First-principles data

1. Al2SbP [I-42d], at 0.5 GPa: DFT-r2SCAN mean atomic volume 25.6 A^3/atom
2. AgF₂ [I2₁2₁2₁]: DFT-r2SCAN mean atomic volume 16.1 A^3/atom [measured: AgF2 (Pbca): volume 13.80 Å³/atom (diffraction)]
3. SrGa₅Si [P4/mmm]: DFT-r2SCAN mean atomic volume 22.6 A^3/atom
4. ZrTi2W [P4/mmm]: DFT-r2SCAN mean atomic volume 18.1 A^3/atom
5. beta-BaB₂O₄: DFT-HSE06 mean atomic volume 14.0 A^3/atom [measured: volume 13.73 Å³/atom (293 K, diffraction)]
6. BaCaCo₂Fe₂O₇ [P1]: r²SCAN+U mean atomic volume 13.9 A^3/atom
7. FeMn4 [I4/m]: SevenNet-0 (machine-learned potential) (remark: not the ground state) mean atomic volume 10.7 A^3/atom
8. ZrSnO₄ [Cmmm], 1 + 1 superlattice: DFT-PBEsol mean atomic volume 12.5 A^3/atom